Calculated properties

| Formula | Space group | Case | Theory | Remark | Result | measured |
|---|---|---|---|---|---|---|
| Tm2OS2 | P21/c, no. 14 | at a temperature of 600 K | r²SCAN | - | lattice thermal conductivity 2.0 W/m·K; monoisotopic lattice thermal conductivity 2.0 W/m·K; lattice thermal conductivity κL for 100 nm grains 1.6 W/m·K; phonon thermal diffusivity 0.91 mm²/s; volumetric heat capacity at constant volume 2.18 MJ/(m³ K); heat-capacity-weighted mean anharmonic linewidth relative to frequency (%) 3.5 | - |
| Y3Sc2Al3O12 | Ia-3d | at 600 K | r²SCAN | - | lattice thermal conductivity 3.5 W/m·K; monoisotopic lattice thermal conductivity 3.5 W/m·K; lattice thermal conductivity κL for 100 nm grains 2.8 W/m·K; phonon thermal diffusivity 1.1 mm²/s; volumetric heat capacity at constant volume 3.22 MJ/(m³ K); heat-capacity-weighted mean anharmonic linewidth relative to frequency (%) 3.3 | - |
| Ca3MoO6 | P21/c | at 300 K | r²SCAN | - | lattice thermal conductivity along the a axis 2.1 W/m·K; b-axis lattice thermal conductivity 2.4 W/m·K; lattice thermal conductivity along the c axis 2.2 W/m·K | - |
| copper mercury tin telluride (Cu2HgSnTe4) | I-42m, no. 121 | at a temperature of 300 K | r2SCAN+rVV10 | - | lattice thermal conductivity 2.5 W/m·K; monoisotopic lattice thermal conductivity 2.5 W/m·K; lattice thermal conductivity κL for 100 nm grains 1.4 W/m·K; phonon thermal diffusivity 1.9 mm²/s; volumetric heat capacity at constant volume 1.35 MJ/(m³ K); heat-capacity-weighted mean anharmonic linewidth relative to frequency (%) 2.4 | thermal conductivity 1.1 W/(m K) (295 K, less the electrons' part, lattice part) |
| bismuth chromium niobium oxide (BiCrNbO6) | Cmm2, no. 35 | at a temperature of 600 K | r2SCAN+U | - | lattice thermal conductivity 2.3 W/m·K; monoisotopic lattice thermal conductivity 2.3 W/m·K; lattice thermal conductivity κL for 100 nm grains 2.1 W/m·K; phonon thermal diffusivity 0.74 mm²/s; volumetric heat capacity at constant volume 3.17 MJ/(m³ K); heat-capacity-weighted mean anharmonic linewidth relative to frequency (%) 5.8 | - |
| CaSnB2S6 | R-3, no. 148 | at a temperature of 600 K | r²SCAN | - | lattice thermal conductivity along the a axis 1.4 W/m·K; b-axis lattice thermal conductivity 1.4 W/m·K; lattice thermal conductivity along the c axis 1.0 W/m·K | - |
| HgCdS2 | Pmn21 | at 300 K | r2SCAN+rVV10 | - | lattice thermal conductivity 0.96 W/m·K; monoisotopic lattice thermal conductivity 0.96 W/m·K; lattice thermal conductivity κL for 100 nm grains 0.83 W/m·K; phonon thermal diffusivity 0.63 mm²/s; volumetric heat capacity at constant volume 1.53 MJ/(m³ K); heat-capacity-weighted mean anharmonic linewidth relative to frequency (%) 5.7 | - |
| bismuth rhodium selenide (BiRhSe) | P213, no. 198 | at a temperature of 600 K | r²SCAN | - | lattice thermal conductivity 5.0 W/m·K; monoisotopic lattice thermal conductivity 5.1 W/m·K; lattice thermal conductivity κL for 100 nm grains 3.2 W/m·K; phonon thermal diffusivity 2.6 mm²/s; volumetric heat capacity at constant volume 1.93 MJ/(m³ K); heat-capacity-weighted mean anharmonic linewidth relative to frequency (%) 0.87 | - |
| barium lutetium oxide (BaLu2O4) | Pnma, no. 62 | at a temperature of 600 K | r²SCAN | - | lattice thermal conductivity 3.5 W/m·K; monoisotopic lattice thermal conductivity 3.5 W/m·K; lattice thermal conductivity κL for 100 nm grains 2.8 W/m·K; phonon thermal diffusivity 1.3 mm²/s; volumetric heat capacity at constant volume 2.67 MJ/(m³ K); heat-capacity-weighted mean anharmonic linewidth relative to frequency (%) 4.7 | - |
| Mg2Ga2Te2S3 | P-3m1 | at 300 K | r2SCAN+rVV10 | - | lattice thermal conductivity along the a axis 5.3 W/m·K; b-axis lattice thermal conductivity 5.3 W/m·K; lattice thermal conductivity along the c axis 0.78 W/m·K | - |
| barium calcium titanium hydride (BaCa2Ti2H14) | I4/mmm, no. 139 | at a temperature of 300 K | r²SCAN | - | lattice thermal conductivity 7.9 W/m·K; monoisotopic lattice thermal conductivity 8.1 W/m·K; lattice thermal conductivity κL for 100 nm grains 4.6 W/m·K; phonon thermal diffusivity 4.6 mm²/s; volumetric heat capacity at constant volume 1.72 MJ/(m³ K); heat-capacity-weighted mean anharmonic linewidth relative to frequency (%) 1.3 | - |
| indium aluminum oxide (InAlO3) | P63/mmc, no. 194 | at a temperature of 300 K | r²SCAN | - | lattice thermal conductivity 29 W/m·K; monoisotopic lattice thermal conductivity 29 W/m·K; lattice thermal conductivity κL for 100 nm grains 15 W/m·K; phonon thermal diffusivity 10 mm²/s; volumetric heat capacity at constant volume 2.75 MJ/(m³ K); heat-capacity-weighted mean anharmonic linewidth relative to frequency (%) 1.0 | - |
| barium strontium bismuth oxide (BaSr3Bi2O) | I4mm, no. 107 | at a temperature of 600 K | r2SCAN+rVV10 | - | lattice thermal conductivity along the a axis 1.6 W/m·K; b-axis lattice thermal conductivity 1.6 W/m·K; lattice thermal conductivity along the c axis 0.60 W/m·K | - |
| BaCuS3 | P21 | at 300 K | r2SCAN+rVV10 | metallic, and in good metals electrons carry most of the heat; the lattice part leaves out scattering by electrons, so may be too high | lattice thermal conductivity along the a axis 2.1 W/m·K; b-axis lattice thermal conductivity 1.8 W/m·K; lattice thermal conductivity along the c axis 1.4 W/m·K | - |
| SnGe3S4 | Pm | at 300 K | r2SCAN+rVV10 | - | lattice thermal conductivity along the a axis 2.5 W/m·K; b-axis lattice thermal conductivity 7.0 W/m·K; lattice thermal conductivity along the c axis 1.4 W/m·K | - |
| Na2Tm2B2TeO10 | P21/c, no. 14 | at a temperature of 300 K | r²SCAN | - | lattice thermal conductivity along the a axis 3.0 W/m·K; b-axis lattice thermal conductivity 3.1 W/m·K; lattice thermal conductivity along the c axis 4.6 W/m·K | - |
| epsilon-InSe | P-6m2 | at 300 K | r2SCAN+rVV10 | - | lattice thermal conductivity along the a axis 12 W/m·K; b-axis lattice thermal conductivity 12 W/m·K; lattice thermal conductivity along the c axis 1.5 W/m·K | InSe (R3m): thermal conductivity 8.5 W/(m K) (in the basal plane, 295 K, beam-offset time-domain thermoreflectance), thermal conductivity 0.76 W/(m K) (along c, 295 K, time-domain thermoreflectance) |
| lead aluminum oxide (PbAl2O4) | Ama2, no. 40 | at a temperature of 300 K | r²SCAN | - | lattice thermal conductivity along the a axis 2.1 W/m·K; b-axis lattice thermal conductivity 2.8 W/m·K; lattice thermal conductivity along the c axis 2.1 W/m·K | - |
| aluminum tin oxide (Al4SnO7) | Pmn21, no. 31 | at a temperature of 600 K | r²SCAN | - | lattice thermal conductivity along the a axis 3.6 W/m·K; b-axis lattice thermal conductivity 4.3 W/m·K; lattice thermal conductivity along the c axis 4.3 W/m·K | - |
| BiInO3 | R-3 | at 300 K | r²SCAN | - | lattice thermal conductivity 3.1 W/m·K; monoisotopic lattice thermal conductivity 3.1 W/m·K; lattice thermal conductivity κL for 100 nm grains 2.4 W/m·K; phonon thermal diffusivity 1.3 mm²/s; volumetric heat capacity at constant volume 2.45 MJ/(m³ K); heat-capacity-weighted mean anharmonic linewidth relative to frequency (%) 5.0 | - |
| neodymium scandium oxide (NdScO3) | Pnma, no. 62 | at a temperature of 300 K | r²SCAN | - | lattice thermal conductivity along the a axis 4.9 W/m·K; b-axis lattice thermal conductivity 5.0 W/m·K; lattice thermal conductivity along the c axis 5.6 W/m·K | - |
| silver platinum iridium oxide (AgPtIrO6) | P-31c, no. 163 | at a temperature of 600 K | r²SCAN | metallic, and in good metals electrons carry most of the heat; the lattice part leaves out scattering by electrons, so may be too high | lattice thermal conductivity 4.6 W/m·K; monoisotopic lattice thermal conductivity 4.6 W/m·K; lattice thermal conductivity κL for 100 nm grains 3.7 W/m·K; phonon thermal diffusivity 1.4 mm²/s; volumetric heat capacity at constant volume 3.18 MJ/(m³ K); heat-capacity-weighted mean anharmonic linewidth relative to frequency (%) 3.3 | - |
| ZnIn2SeS3 | P1, no. 1 | at a temperature of 300 K | r2SCAN+rVV10 | - | lattice thermal conductivity 6.4 W/m·K; monoisotopic lattice thermal conductivity 6.5 W/m·K; lattice thermal conductivity κL for 100 nm grains 3.2 W/m·K; phonon thermal diffusivity 4.1 mm²/s; volumetric heat capacity at constant volume 1.56 MJ/(m³ K); heat-capacity-weighted mean anharmonic linewidth relative to frequency (%) 1.3 | - |
| Sr2MnAlO5 | Ima2 | at 600 K | r2SCAN+U | - | lattice thermal conductivity along the a axis 1.3 W/m·K; b-axis lattice thermal conductivity 1.8 W/m·K; lattice thermal conductivity along the c axis 2.4 W/m·K | - |
| BaV2O2F8 | P-1, no. 2 | at a temperature of 300 K | r2SCAN+rVV10 | - | lattice thermal conductivity along the a axis 1.5 W/m·K; b-axis lattice thermal conductivity 1.8 W/m·K; lattice thermal conductivity along the c axis 1.5 W/m·K | - |
| samarium molybdenum oxide (Sm2MoO6) | C2/c, no. 15 | at a temperature of 600 K | r²SCAN | - | lattice thermal conductivity along the a axis 1.7 W/m·K; b-axis lattice thermal conductivity 1.6 W/m·K; lattice thermal conductivity along the c axis 2.0 W/m·K | - |
| zinc nickel manganese fluoride (ZnNiMnF6) | P-31c, no. 163 | at a temperature of 300 K | r2SCAN+U | - | lattice thermal conductivity 5.5 W/m·K; monoisotopic lattice thermal conductivity 5.5 W/m·K; lattice thermal conductivity κL for 100 nm grains 4.1 W/m·K; phonon thermal diffusivity 1.8 mm²/s; volumetric heat capacity at constant volume 3.02 MJ/(m³ K); heat-capacity-weighted mean anharmonic linewidth relative to frequency (%) 2.5 | - |
| lithium neodymium titanium oxide (LiNdTiO4) | P4/nmm, no. 129 | at a temperature of 600 K | r²SCAN | - | lattice thermal conductivity along the a axis 3.7 W/m·K; b-axis lattice thermal conductivity 3.7 W/m·K; lattice thermal conductivity along the c axis 2.6 W/m·K | - |
| BaAgScSe3 | P21/m | at 300 K | r2SCAN+rVV10 | - | lattice thermal conductivity 1.4 W/m·K; monoisotopic lattice thermal conductivity 1.4 W/m·K; lattice thermal conductivity κL for 100 nm grains 1.0 W/m·K; phonon thermal diffusivity 0.92 mm²/s; volumetric heat capacity at constant volume 1.56 MJ/(m³ K); heat-capacity-weighted mean anharmonic linewidth relative to frequency (%) 3.3 | - |
| Ca3As4 | Fdd2 | at 300 K | r2SCAN+rVV10 | - | lattice thermal conductivity along the a axis 2.3 W/m·K; b-axis lattice thermal conductivity 2.0 W/m·K; lattice thermal conductivity along the c axis 2.0 W/m·K | - |
| AgAuS2 | C2/m | at 600 K | r2SCAN+rVV10 | - | lattice thermal conductivity along the a axis 0.57 W/m·K; b-axis lattice thermal conductivity 2.7 W/m·K; lattice thermal conductivity along the c axis 1.6 W/m·K | - |
| La3BiS6 | R-3 | at 300 K | r2SCAN+rVV10 | - | lattice thermal conductivity 2.6 W/m·K; monoisotopic lattice thermal conductivity 2.6 W/m·K; lattice thermal conductivity κL for 100 nm grains 1.6 W/m·K; phonon thermal diffusivity 2.0 mm²/s; volumetric heat capacity at constant volume 1.33 MJ/(m³ K); heat-capacity-weighted mean anharmonic linewidth relative to frequency (%) 2.1 | - |